First-principles data

Q: What does SevenNet-0 (machine-learned potential) give for monoclinic Pb6CdSnSe8 (P2/m, monoclinic)?
A: The volume per atom is 28.9 Å³/atom.

Q: What does DFT (r2SCAN) give for a random alloy of GaP0.923N0.077 (F-43m, cubic)?
A: The volume per atom is 19.4 Å³/atom.

Q: What does PET-MAD-S 1.6 (machine-learned potential) give for tetragonal Hf2ZrRh (P4/mmm, tetragonal) (uniaxial [110] strain of -1.6%)?
A: The volume per atom is 19.8 Å³/atom.

Task: estimate the r²SCAN+rVV10 result for cubic NiCuAl2 (Fm-3m, cubic).
Answer: volume per atom 12.2 Å³/atom

Task: estimate the r²SCAN+rVV10 result for monoclinic Rb6O2Se (C2/m, monoclinic).
Answer: volume per atom 36.9 Å³/atom

Task: estimate the DFT-PBEsol result for tetragonal Ga3N2P (I-4m2, tetragonal).
Answer: volume per atom 13.9 Å³/atom

Task: estimate the r²SCANh result for triclinic Mg4TiN4 (P-1, triclinic).
Answer: volume per atom 11.8 Å³/atom

Q: What does r²SCAN+D3(BJ) give for C4H12Sb10S8 (P-1) (at 2 GPa)?
A: The volume per atom is 18.2 Å³/atom.

Task: estimate the r²SCAN+rVV10 result for trigonal Cr2GeTe6 (P-31m, trigonal).
Answer: volume per atom 26.3 Å³/atom

Q: What does DFT (r2SCAN) give for tetragonal Fe5SiB2 (I4/mcm, tetragonal)?
A: The volume per atom is 9.8 Å³/atom.

Task: estimate the PET-OMAD-S (machine-learned potential) result for trigonal In3N2As (P3m1, trigonal).
Answer: volume per atom 19.1 Å³/atom

Task: estimate the DFT (r2SCAN) result for a random alloy of V0.5Sc0.5B2 (P6/mmm).
Answer: volume per atom 8.8 Å³/atom

Q: What does DFT (r2SCAN) give for thiospinel CuZr2S4?
A: The volume per atom is 20.1 Å³/atom.

Task: estimate the rigid-ion Morse (force field) result for orthorhombic ordered Sn0.75Ge0.25O2 (Pmmm, orthorhombic).
Answer: volume per atom 11.3 Å³/atom

Task: estimate the DFT (r2SCAN) result for monoclinic Rb6AlSb3 (P21/m, monoclinic).
Answer: volume per atom 41.0 Å³/atom
As measured, Rb6AlSb3 (P21/m) has a volume of 40.44 Å³/atom (diffraction).

Task: estimate the DFT (r2SCAN) result for Ca3Pd3Zn (Cmcm).
Answer: volume per atom 22.0 Å³/atom

Q: What does DFT (r2SCAN) give for NaScAs2O7 (C2) (+2% biaxial strain in the (001) plane)?
A: The volume per atom is 13.4 Å³/atom.

Q: What does DFT-PBEsol give for orthorhombic La5Sn2Bi2 (Cmce, orthorhombic)?
A: The volume per atom is 32.7 Å³/atom.

Task: estimate the hybrid DFT (HSE06) result for A15 V3Sn.
Answer: volume per atom 14.8 Å³/atom
As measured, it has a volume of 15.35 Å³/atom (diffraction).

Q: What does DFT (r2SCAN) give for hexagonal Sc2Zr7N10 (P63/mmc, hexagonal)?
A: The volume per atom is 12.1 Å³/atom.

Task: estimate the hybrid DFT (HSE06) result for monoclinic Cd2Zn4SSe5 (Cm, monoclinic).
Answer: volume per atom 24.4 Å³/atom

Task: estimate the DFT (r2SCAN) result for monoclinic InZr3S6 (P21/m, monoclinic).
Answer: volume per atom 21.6 Å³/atom

Q: What does DFT-PBEsol give for orthorhombic Al4N2AsSb (Pmm2, orthorhombic) (remark: doubtful: the k-mesh, or the interpolation on it, may be too coarse)?
A: The volume per atom is 16.4 Å³/atom.

Q: What does DFT (r2SCAN) give for Ag3Ga3Al2 (C2/m)?
A: The volume per atom is 18.4 Å³/atom.